Within r²SCAN, SrMgInSn2 (I-4m2) is found to have an ε_1 at 633 nm of 2.6 and an absorptive part ε_2 of the complex permittivity for 633 nm light of 20. Within r2SCAN+rVV10, C10H2N4O8Pb3 (C2/c) is found to have a theoretical min. direct gap of 3.42 eV and a theoretical band gap with SOC of 3.31 eV. VSiP (C2/m) was studied in r²SCAN, where its EFG V_zz (V) equals -2.00 ×10²¹ V/m², its V-site field-gradient asymmetry parameter equals 0.11, its V quadrupolar coupling magnitude equals 2.51 MHz, its highest zero-field quadrupole resonance frequency of the V nuclei equals 0.537 MHz, its EFG V_zz (Si) equals -0.77 ×10²¹ V/m² and its Si-site field-gradient asymmetry parameter equals 0.25. chalcopyrite ZnSnAs2 was studied in HSE06, where its theoretical band gap E_g equals 0.7 eV. In experiments on it, the band gap is 0.7 eV. the YTa3N6 (1 0 -3) surface (P21/m) (N termination above N and N, from the bulk band edges) was studied in r²SCAN, where its surface ionisation energy equals 5.6 eV. Within r²SCAN, YbFe2P2 (I4/mmm) is found to have a cell volume per atom of 14 Å^3/atom. Within r²SCAN, CsAg5Bi2 (P3m1) is found to have a formation enthalpy of 0.0 eV atom⁻¹. MgZnGe (P4/nmm) was studied in r²SCAN, where its Zn quadrupolar coupling magnitude equals 3.82 MHz and its highest zero-field quadrupole resonance frequency of the Zn nuclei equals 1.14 MHz. HfRhAuZn (I-4m2) was studied in r²SCAN, where its color coordinate L* equals 79, its colour parameter a* equals -3, its CIELAB b* (+ yellow, − blue) equals 7 and its chroma (C*_ab) equals 8. AcRhSiN (P4/nmm) was studied in r²SCAN, where its color coordinate L* equals 59, its colour parameter a* equals -3, its CIELAB b* (+ yellow, − blue) equals -5 and its chroma (C*_ab) equals 5. Within r2SCAN+rVV10 with HSE06 band edges, 1L WS2/1T-TaS2 (remark: this method failed a lab check: a barrier's change between two contacts, against spectra) is found to have a Schottky barrier to the conduction band of 1.402 eV and a Schottky barrier to the valence band of 0.665 eV. Cs2KIn3F12 (R-3m) was studied in r²SCAN, where its nearest-neighbour bond length d(In–F) equals 2.01 Å, its nearest-neighbour bond length d(K–F) equals 2.73 Å and its nearest-neighbour bond length d(Cs–F) equals 2.94 Å. Within r²SCAN, AgPdSnSe4 (Imma) is found to have an interband imaginary permittivity ε″ at 0.5 eV of 13, an interband imaginary permittivity ε″ at 0.75 eV of 17, an interband imaginary permittivity ε″ at 1 eV of 9.9, an interband imaginary permittivity ε″ at 1.25 eV of 11, an interband imaginary permittivity ε″ at 1.5 eV of 12 and an interband imaginary permittivity ε″ at 2 eV of 9.5. AsTeS2 (P1) was studied in r2SCAN+D4, where its bulk modulus B_0 equals 9 GPa. Within r²SCAN, YPdCu (Cmcm) is found to have a DOS at E_F of 0.55 per eV per atom. the Sc2HfN2 (10-11) surface (R-3m) (Sc termination above N and Hf) was studied in r²SCAN, where its specific surface energy equals 2.3 J/m^2. Au at the Mo position (AuMo) in MoB (C2/c) (site fraction 1/14) was studied in r²SCAN, where its substitutional energy equals 3.8 eV. YCrTeO6 (P-31c) was studied in HSE06, where its magnitude of the largest Cr magnetic moment within atomic spheres equals 2.45 μ_B. FeNbO4 (Pna21) was studied in HSE06, where its theoretical min. direct gap equals 3.74 eV. Measurements on FeNbO4 (alloy, Pbcn) find a band gap of 2.08 eV (photoelectrochemical spectral response). CrPb4S2Te3 (I4mm) was studied in PET-OMat-S (machine-learned potential), where its cell volume per atom equals 30 Å^3/atom. N at the Se position (NSe) in Hg3Se2Cl2 (I213) was studied in HSE06, where its acceptor ionization energy (1-/0) equals 1.69 eV and its E_c − ε(1-/0) equals 1.20 eV. A Ti–vacancy defect pair (TiIn–VO) in bixbyite In2O3 was studied in r²SCAN, where its ε(1+/3+) − E_v equals 1.66 eV. Rb2NaInCl4 (P2/m) was studied in vdW-DF2, where its directionally averaged hole effective mass (harmonic mean) equals 1.547 m₀. MgGeTeO6 (P312) was studied in HSE06+BSE, where its electron–hole binding energy of the lowest direct excitonic state equals 0.705 eV, its E_opt (first bright exciton) equals 4.150 eV and its real part of the complex refractive index at 589 nm with excitonic effects equals 1.915.